Computed values

With r²SCAN, we obtain for LaB6 (Pm-3m) an electron–phonon coupling constant λ of 0.23, a proportion of the total e-ph coupling strength λ carried by the three lowest-lying branches of 54 %, a SC transition temperature (Tc) of 0.00 K, a superconducting critical temperature Tc (anisotropic calculation) of 0.00 K, a Sommerfeld constant γ including the electron-phonon factor (1 + λ) of 2.3 mJ/(K² mol of formula units) and a Fermi-level density of states g(EF) summed over spin of 0.11 per eV per atom. In the lab, LaB6 (Pm-3m) shows an electron–phonon coupling constant of 0.33 (by McMillan's formula, from superconducting transition temperature), a superconducting temperature of 0.122 K (inductive) and a Sommerfeld coefficient of 2.303 mJ/(mol K²) (single crystal, low-temperature specific heat).
Calculations on orthorhombic AlLa (Cmcm) with r²SCAN yield an electron–phonon coupling constant λ of 0.25, a proportion of the total e-ph coupling strength λ carried by the three lowest-lying branches of 17 %, a SC transition temperature (Tc) of 0.00 K, a superconducting critical temperature Tc (anisotropic calculation) of 0.00 K, a Sommerfeld constant γ including the electron-phonon factor (1 + λ) of 1.8 mJ/(K² mol of formula units) and a Fermi-level density of states g(EF) summed over spin of 0.31 per eV per atom. As measured, AlLa (Cmcm) has a Sommerfeld coefficient of 2 mJ/(mol K²) (from the low-temperature heat capacity, on a single crystal).
Calculations on AlTi2N MAX phase with r²SCAN yield an electron–phonon coupling constant λ of 0.28, a proportion of the total e-ph coupling strength λ carried by the three lowest-lying branches of 14 %, a SC transition temperature (Tc) of 0.00 K, a superconducting critical temperature Tc (anisotropic calculation) of 0.00 K, a Sommerfeld constant γ including the electron-phonon factor (1 + λ) of 5.5 mJ/(K² mol of formula units) and a Fermi-level density of states g(EF) summed over spin of 0.46 per eV per atom. Experimentally, AlTi2N (P63/mmc) has a Sommerfeld coefficient of 5.92 mJ/(mol K²) (MAX phase, low-temperature heat capacity).
Calculations on InHf2C MAX phase with r²SCAN yield an electron–phonon coupling constant λ of 0.17, a proportion of the total e-ph coupling strength λ carried by the three lowest-lying branches of 14 %, a SC transition temperature (Tc) of 0.00 K, a superconducting critical temperature Tc (anisotropic calculation) of 0.00 K, a Sommerfeld constant γ including the electron-phonon factor (1 + λ) of 2.6 mJ/(K² mol of formula units) and a Fermi-level density of states g(EF) summed over spin of 0.24 per eV per atom. Experimentally, it has a Sommerfeld coefficient of 3.4 mJ/(mol K²) (211 MAX phase, low-temperature heat capacity).
With r²SCAN, we obtain for 4H-Cu (P63/mmc) an electron–phonon coupling constant λ of 0.14, a proportion of the total e-ph coupling strength λ carried by the three lowest-lying branches of 34 %, a SC transition temperature (Tc) of 0.00 K, a superconducting critical temperature Tc (anisotropic calculation) of 0.00 K, a Sommerfeld constant γ including the electron-phonon factor (1 + λ) of 0.79 mJ/(K² mol of formula units) and a Fermi-level density of states g(EF) summed over spin of 0.30 per eV per atom. Measurements on Cu (Fm-3m) find an electron–phonon coupling constant of 0.13 (tunnelling) and a Sommerfeld coefficient of 0.688 mJ/(mol K²) (low-temperature calorimetry).
Calculations on bcc W with PBEsol+SOC yield an electron–phonon coupling constant λ of 0.24, a SC transition temperature (Tc) of 0.00 K, a superconducting critical temperature Tc (anisotropic calculation) of 0.00 K, a Sommerfeld constant γ including the electron-phonon factor (1 + λ) of 1.1 mJ/(K² mol of formula units), a Fermi-level density of states g(EF) summed over spin of 0.38 per eV per atom and a plasma frequency of 7.0 eV. When it is measured, the electron–phonon coupling constant is 0.26 (femtosecond pump-probe reflectivity), the superconducting temperature is 0.015 K, the Sommerfeld coefficient is 0.9 mJ/(mol K²) (bcc) and the plasma energy is 6.2 eV (295 K, Drude fit).
With PBEsol+SOC, we obtain for hexagonal WC (P-6m2) an electron–phonon coupling constant λ of 0.15, a proportion of the total e-ph coupling strength λ carried by the three lowest-lying branches of 45 %, a SC transition temperature (Tc) of 0.00 K, a superconducting critical temperature Tc (anisotropic calculation) of 0.00 K, a Sommerfeld constant γ including the electron-phonon factor (1 + λ) of 0.83 mJ/(K² mol of formula units) and a Fermi-level density of states g(EF) summed over spin of 0.15 per eV per atom. Experimentally, it has a Sommerfeld coefficient of 0.79 mJ/(mol K²). Experimentally, WC (cubic, Fm-3m) has a superconducting temperature of 10 K (rapidly cooled from melt).
Calculations on gamma-CuTi (P4/nmm) with r²SCAN yield an electron–phonon coupling constant λ of 0.31, a proportion of the total e-ph coupling strength λ carried by the three lowest-lying branches of 36 %, a SC transition temperature (Tc) of 0.00 K, a superconducting critical temperature Tc (anisotropic calculation) of 0.00 K, a Sommerfeld constant γ including the electron-phonon factor (1 + λ) of 3.7 mJ/(K² mol of formula units) and a Fermi-level density of states g(EF) summed over spin of 0.60 per eV per atom. In experiments on Cu0.5Ti0.5 (alloy, amorphous), the Sommerfeld coefficient is 4.24 mJ/(mol K²) (melt-spun ribbon, pulse calorimetry).